Simulation summary

We ran PBE on cesium gadolinium chloride (Cs$_3$GdCl$_6$) [P2$_1$/c, No. 14] and found that its mass per unit volume is 3.16 g cm⁻³, its formation energy ΔE$_{cp}$ relative to the most competing phases is 6 meV per atom and its cohesive energy E$_c$ is 3.65 eV atom⁻¹. In experiments on Cs3GdCl6 (phase not stated), the density is 3.56 g/cm³.
We ran r2SCAN on barium aluminum oxide (BaAl$_4$O$_7$) [C2/c, No. 15] and found that its calculated E$_g$^dir is 4.35 eV.
When ordered Hg$_{0.5}$Cd$_{0.5}$Te [P$\bar{4}$m2, No. 115] is calculated with PBE, the mass per unit volume is 6.46 g cm⁻³, the formation energy ΔE$_{cp}$ relative to the most competing phases is 4 meV per atom, the cohesive energy E$_c$ is 1.75 eV atom⁻¹ and the DOS at the Fermi level is 0.003 per eV per atom.
We ran rev-vdW-DF2 on cesium selenide [I4/mmm, No. 139] and found that its mass per unit volume is 3.88 g cm⁻³ and its formation energy ΔE$_{cp}$ relative to the most competing phases is 95 meV per atom. In the lab, Cs2Se (phase not stated) shows a density of 4.39 g/cm³ (pycnometric).
We ran rev-vdW-DF2 on vacancy-ordered double perovskite potassium hexabromopalladate(IV) and found that its mass per unit volume is 4.13 g cm⁻³ and its formation energy ΔE$_{cp}$ relative to the most competing phases is -54 meV per atom.
When lithium tantalum sulfide (Li$_3$TaS$_4$) [I$\bar{4}$2m, No. 121] is calculated with r2SCAN, the formation energy per atom is -1.37 eV atom⁻¹.
We ran PBEsol on MgIrAl$_2$ intermetallic [Cmcm, No. 63] and found that its mass per unit volume is 6.67 g cm⁻³ and its DOS at the Fermi level is 0.38 per eV per atom.
When cubic magnesium silicide is calculated with PBEsol, the longitudinal sound velocity v$_l$ (polycrystalline) is 7.666 km s⁻¹, the transverse wave speed c$_T$ in a polycrystalline solid is 4.796 km s⁻¹ and the Θ$_D$ (elastic) is 569.3 K. In the lab, it shows a Debye temperature of 570 K (from elastic constants, resonant ultrasound).
When PbSm3Ga5O14 [P3] is calculated with r2SCAN, the G-modulus is 43 GPa and the Young modulus is 117 GPa.
We ran PBE on holmium palladium germanide (Ho$_3$Pd$_4$Ge$_4$) [Immm, No. 71] and found that its compression modulus is 114 GPa.
When C15 SrIr$_2$ (ε$_{biax}$ = -3% in the (001) plane) is calculated with PET-MAD-S 1.6 (machine-learned potential), the atomic volume is 18.6 Å³/atom.
When Cu2Sb-type manganese aluminum germanide is calculated with SevenNet-l3i5 (machine-learned potential), the atomic volume is 14.9 Å³/atom. In the lab, it shows a volume of 15.15 Å³/atom (diffraction).
When cubic antiperovskite Ca$_3$SnO is calculated with HSE06, the calculated E$_g$^dir is 0.38 eV, the mass per unit volume is 3.76 g cm⁻³ and the formation energy ΔE$_{cp}$ relative to the most competing phases is -50 meV per atom.
When Ru3Cu [P-6m2] is calculated with MACE-MPA-0 (machine-learned potential) (remark: without LO-TO splitting), the ω$_{max}$(Γ) is 210 cm^-1.
When PbHg$_2$Se$_2$Cl$_2$ [I2$_1$2$_1$2$_1$, No. 24] is calculated with PBE, the mass per unit volume is 5.68 g cm⁻³, the formation energy ΔE$_{cp}$ relative to the most competing phases is 23 meV per atom and the cohesive energy E$_c$ is 2.24 eV atom⁻¹.
We ran GLLB-SC on vacancy-ordered double perovskite cesium tellurium iodide (at 1 GPa) and found that its calculated electronic band gap is 2.11 eV. In the lab, Cs2TeI6 (Fm-3m) at ambient pressure shows an optical gap of 1.59 eV (approximate, UV-visible diffuse reflectance).